Calculated properties

V5Si (Cmmm) by r²SCAN -> N(EF) 0.91 per eV per atom
LuZrN2 (P4/mmm) by PBEsol -> elastic Debye temperature θD 589.8 K
C14H8Ag2N8 (P-1) by r2SCAN+rVV10 -> C11 24.3 GPa, C12 11.9 GPa, C13 20.4 GPa, C22 21.7 GPa, C23 36.9 GPa, C33 105 GPa
PdRhY₂ (Fm3̄m, no. 225) by r²SCAN -> unscreened free-carrier plasma energy ħω_p 5.71 eV, lowest plasmon excitation energy 10.34 eV, −Re(ε)/Im(ε) at a wavelength of 633 nm 0.46, opaque-surface solar absorptance α_sol 40 %, T_lum (film thickness 10 nm) 42 %, mean interband ε″ (800–2500 nm) 23
C₁₃H₉MnNO₅ (Imma, no. 74) by r2SCAN+rVV10 and HSE06 -> frequency of the strongest IR mode 1576 1/cm, intensity of the strongest IR band 2157 km/mol, total IR intensity 6987 km/mol, maximum polar LO phonon wavenumber 3267 1/cm
ZnRu₂Y₅ (I4/mcm, no. 140) by r²SCAN -> V/N 24 Å³/atom
Sc₂GeSe₄ (Fd3̄m, no. 227), scandium antisite on the germanium site by DD-RSH-CAM -> (+/0) level relative to the valence band maximum 1.25 eV, (+/0) level's depth below the conduction band minimum 0.02 eV
InAuS (P2₁/c, no. 14), indium antisite on the gold site by r2SCAN with HSE06 band edges -> unpaired electron number in the q = +2 state 0.00, unpaired electron number in the q = +1 state 1, unpaired electron number in the q = 0 state 0.00
Al₂Ge₂O₇ (Fdd2, no. 43) by r²SCAN -> V/N 11 Å³/atom [experiment: Al2Ge2O7 (C2/c): volume 11.39 Å³/atom (diffraction)]
B19 IrW (Pmma, no. 51) by PBEsol + SOC -> λep 0.41, relative contribution of the three lowest phonon branches to λ 30 %, superconducting transition temperature 0.41 K, Tc (anisotropic) 0.54 K, McMillan superconducting critical temperature 0.45 K, Allen–Dynes Tc 0.46 K
D022 Pt₃Ta (I4/mmm, no. 139) by HSE06 -> softest optical mode frequency at q = 0 (negative if unstable) 111.3 1/cm
V2Rh3Pd (Cmmm) by r²SCAN -> nearest-neighbour bond length d(V–Rh) 2.64 Å, nearest-neighbour bond length d(Rh–Pd) 2.67 Å
In₂ZnSe₂S₂ (P1, no. 1), magnesium atom occupying an indium lattice site, 1a (0.5, 0.49, 0.0), allowed μi giving the lowest defect ΔHf by r2SCAN+rVV10 with HSE06 band edges (remark: further charges may be stable) -> defect formation energy with EF halfway between the VBM and CBM 0.83 eV
In₄AuPtSr₂ (Amm2, no. 38) by r²SCAN -> ωp 4.36 eV, square root of the mean-square Fermi velocity 6.86 ×10⁵ m/s, resistivity–mean free path product (ρλ) 19.0 ×10⁻¹⁶ Ω m², smallest principal plasma frequency 3.74 eV, max. plasma freq. 4.72 eV, product of resistivity and electron mean free path along the most favourable axis 17.3 ×10⁻¹⁶ Ω m²
MoVFeO₇ (P1̄, no. 2) by HSE06 -> max. abs. magnetic moment per Fe atom (within atomic spheres) 4.05 μ_B [experiment: ordered moment 4 μB (for Fe, at 4 K, by neutron diffraction)]
glassy 48.1Al₂O₃-28.1TiO₂-23.7HfO₂ (mol%) by r2SCAN+rVV10 (remark: a learned potential made the glass) -> specific mass 4.67 g/cm^3
Zr₄CuSe₈ (F4̄3m, no. 216) by r²SCAN -> bulk elastic modulus 57 GPa
V₂ZrCaO₈ (I4̄m2, no. 119), hydrogen at an interstitial site, growth conditions most conducive to defect formation by r2SCAN with HSE06 band edges (remark: further charges may be stable) -> defect formation energy with EF halfway between the VBM and CBM -0.19 eV
AlGaSb₂ (I4̄2d, no. 122), magnesium atom occupying an aluminum lattice site, growth conditions most conducive to defect formation by r2SCAN+rVV10 with HSE06 band edges -> formation energy (charge 0, Fermi level at VBM) 0.86 eV, formation energy (charge -1, Fermi level at VBM) 0.88 eV
Ca2LaIn9 (P4/mmm), Zn substituting for In (site 4 of 4), 1 in 18 by r²SCAN -> ΔE_sub 0.6 eV
Al₃MnHf₃Ge₂ (P6̄2m, no. 189) by r²SCAN -> Vzz(Hf) -11.0 ×10²¹ V/m², EFG asymmetry parameter η at the Hf site 0.42, abs(CQ) for Hf 894 MHz, highest Hf NQR frequency 188 MHz, Vzz(Al) -2.89 ×10²¹ V/m², EFG asymmetry parameter η at the Al site 0.10
UKOS₂ (P2₁/m, no. 11) by r2SCAN+rVV10 shifted to the HSE06 gap -> long-wavelength refractive index 2.06, high-frequency dielectric constant 4.23, index of refraction at 589 nm 2.13, static electronic birefringence 0.245, birefringence (λ = 589 nm) 0.292, Abbe no. 20
hexagonal Mn₃Ge (P6₃/mmc, no. 194), +1.5% axial strain along [0001] at fixed cross-section by r²SCAN -> magnetic moment 2.7 μB/atom [experiment: unstrained Mn3Ge (D0_22, I4/mmm): saturation moment per atom 0.23 μB (298 K, composition Mn3.4Ge)]
In8N3P2As3 (Pm), neutral N vacancy (site 2 of 3), 32-atom cell, from the pure elements by SG4 (remark: doubtful: it includes the strain energy of another functional's geometry) -> ΔEf 0.1 eV
Ag₂Pd₃Y (Cmmm, no. 65) by r²SCAN -> small-sphere absorption in water over the 400–700 nm range 16 μm²/μm³, small-sphere absorption in water over the 700–1350 nm range 7.3 μm²/μm³
AgPt₄Sr₂As₃ (P4̄m2, no. 115) by PET-MAD-S 1.6 (machine-learned potential) -> V/N 20 Å³/atom
Rh5Mg (Cmmm) by HSE12 -> calculated Eg 0.0 eV
BaAgCmSe3 (Cmcm) by HSE06 -> calculated Eg 2.1 eV
NaCl-type lanthanum phosphide, vanadium atom occupying a lanthanum lattice site, growth conditions most conducive to defect formation by r2SCAN+rVV10 with HSE06 band edges (remark: further charges may be stable) -> formation energy (charge +2, Fermi level at VBM) 2.51 eV, formation energy (charge +1, Fermi level at VBM) 2.56 eV
Er₂TbTl₃Se₆ (C2/m, no. 12) by r2SCAN+rVV10 -> ΔHf -1.6 eV per atom
Pd₉Zr₂Hf (P4/mmm, no. 123) by r²SCAN -> interband contribution to ε2 at 0.5 eV 4.9, interband contribution to ε2 at 0.75 eV 6.6, interband contribution to ε2 at 1 eV 12, interband contribution to ε2 at 1.25 eV 15, interband contribution to ε2 at 1.5 eV 19, interband contribution to ε2 at 2 eV 36
BaSr3O4 (Pm-3m) by r²SCAN -> ΔHf -2.9 eV per atom